{"formula": "trigonal BeCdMgS₃", "sg": "P3m1, #156", "xc": "PET-OMAD-S (machine-learned potential)", "mean atomic volume [Å³ per atom]": 20.3}
{"formula": "calcite-type strontium carbonate", "xc": "DFT-HSE06", "computed smallest direct gap [eV]": 6.63, "density [g cm⁻³]": 3.38, "energy relative to competing phases [meV per atom]": 29, "expt.": "SrCO3 (strontianite, Pnma): density 3.72 g/cm³ (specific gravity)"}
{"formula": "monoclinic Al₂BaSiS₆", "sg": "Cc, #9", "xc": "DFT-HSE06", "computed band gap [eV]": 4.11}
{"formula": "hexagonal Nb₂TiN₃", "sg": "P6̄m2, #187", "xc": "PET-OMAD-S (machine-learned potential)", "G_Hill [GPa]": 174.2, "Young's modulus (Voigt–Reuss–Hill average) [GPa]": 433.6, "stiffness matrix element C11 [GPa]": 507.5, "stiffness matrix element C12 [GPa]": 152.6, "stiffness matrix element C13 [GPa]": 143.3, "stiffness matrix element C33 [GPa]": 663.3}
{"formula": "Na2Ca3Sb4", "sg": "P21/c", "xc": "r2SCAN+rVV10", "formation energy [eV/atom]": -0.89}
{"formula": "L12 Ir₃Zr", "case": "-1.5% biaxial strain in the (001) plane", "xc": "DFT-PBEsol", "density of states N(E) averaged over approximately EF ± 0.2 eV [states/eV per atom]": 0.639, "average vF [10⁵ m/s]": 5.509, "isotropically averaged Drude plasma energy [eV]": 6.362, "free-carrier plasma energy in the ab plane [eV]": 6.435, "free-carrier plasma energy in the c direction [eV]": 6.215, "bulk resistivity × MFP, directional mean [10⁻¹⁶ Ω m²]": 7.803}
{"formula": "Zr5CuBi3", "sg": "P63/mcm", "xc": "DFT-r2SCAN", "net magnetic moment μ [μB per atom]": 0.00}
{"formula": "cubic Al₂CuRh", "sg": "Fm3̄m, #225", "xc": "DFT-PBEsol", "stiffness matrix element C44 [GPa]": 104.8, "νH": 0.353}
{"formula": "tetragonal TaVO₄", "sg": "I4̄m2, #119", "xc": "DFT-PBEsol", "mean atomic volume [Å³ per atom]": 12.1}
{"formula": "orthorhombic KHCO₂ (potassium methanoate)", "sg": "Cmcm, #63", "xc": "DFT-r2SCAN", "formation energy [eV/atom]": -1.38, "expt.": "formation enthalpy -679.7 kJ/mol (298.15 K, critically evaluated thermochemical data)"}
{"formula": "rhombohedral HfGaZnN₃", "sg": "R3m, #160", "xc": "DFT-r2SCAN", "density [g cm⁻³]": 8.31, "energy relative to competing phases [meV per atom]": 11, "atomisation energy per atom [eV/atom]": 5.16}
{"formula": "rhombohedral La₂CBr", "sg": "R3̄m, #166", "xc": "DFT-r2SCAN", "density [g cm⁻³]": 6.12, "energy relative to competing phases [meV per atom]": -22, "atomisation energy per atom [eV/atom]": 5.31, "density of states at the Fermi level [per eV per atom]": 0.44}
{"formula": "trigonal TaLaRa₂O₆", "sg": "P3̄m1, #164", "xc": "r2SCANh", "computed smallest direct gap [eV]": 4.52, "density [g cm⁻³]": 7.06, "energy relative to competing phases [meV per atom]": 242}
{"formula": "TiMoN", "sg": "I41md", "xc": "optB88-vdW", "density of states N(E) averaged over approximately EF ± 0.2 eV [states/eV per atom]": 0.749}
{"formula": "rhombohedral ScCs₃Ge₃Cl₁₂", "sg": "R3m, #160", "xc": "r2SCAN+rVV10", "density [g cm⁻³]": 3.02, "energy relative to competing phases [meV per atom]": 41, "atomisation energy per atom [eV/atom]": 3.57}
{"formula": "orthorhombic NaLaO₂ (sodium lanthanum oxide)", "sg": "Pmmn, #59", "xc": "DFT-HSE06", "computed smallest direct gap [eV]": 5.06}
{"formula": "MgO", "sg": "Fm-3m", "xc": "PBE0@PBE", "computed direct gap Eg,dir [eV]": 7.147, "expt.": "band gap 7.8 eV (magnesia)"}
{"formula": "thallium monofluoride-I", "sg": "P4/nmm, #129", "xc": "at 0 K, the Pockels tensor", "max. clamped EO coefficient rij [pm/V]": 0.00, "maximum clamped electro-optic figure of merit n³r/ε (ε along the field) [pm/V]": 0.00, "largest n³r at constant strain [pm/V]": 0.00}
{"formula": "alpha-bismuth orthotantalate", "xc": "r2SCANh", "computed band gap [eV]": 4.37, "expt.": "BiTaO4 (P-1): band gap 3.06 eV (powder, UV-vis diffuse reflectance)"}
{"formula": "antifluorite dilithium telluride", "xc": "PET-OMAD-S+D3(BJ) (machine-learned potential)", "mean atomic volume [Å³ per atom]": 20.8, "expt.": "volume 22.93 Å³/atom (diffraction)"}
{"formula": "cubic Pb₃Mg₈Ge", "sg": "Pm3̄m, #221", "xc": "DFT-HSE06", "computed band gap [eV]": 0.18}
{"formula": "B2 cobalt monoaluminide", "sg": "Pm3̄m, #221", "case": "+0.8% biaxial strain in the (001) plane", "xc": "DFT-PBEsol", "phonon-limited basal-plane resistivity at 300 K [μΩ·cm]": 3.940, "300 K lattice-scattering resistivity along c [μΩ·cm]": 4.078, "electron-phonon coupling parameter": 0.066, "conduction-electron mean free path at 300 K [nm]": 61.25, "expt.": "unstrained CoAl (Pm-3m): resistivity 14 μΩ cm (295 K); unstrained CoAl (Pm-3m): resistivity 16.6 μΩ cm"}
{"formula": "hexagonal WP (tungsten monophosphide)", "sg": "P6̄m2, #187", "xc": "DFT-PBEsol", "minimum eigenvalue of the electron-phonon resistivity tensor ρe-ph at 300 K [μΩ·cm]": 7.09, "ρ_max/ρ_min over crystal directions": 1.69, "electrical resistivity of a square nanowire 8 nm wide at 300 K [μΩ·cm]": 14.3}
{"formula": "tetragonal Al₂InPAs₂", "sg": "I4̄m2, #119", "case": "+1.5% biaxial strain in the (001) plane", "xc": "DFT-r2SCAN", "hole effective mass mh* harmonically averaged over directions [m₀]": 0.252}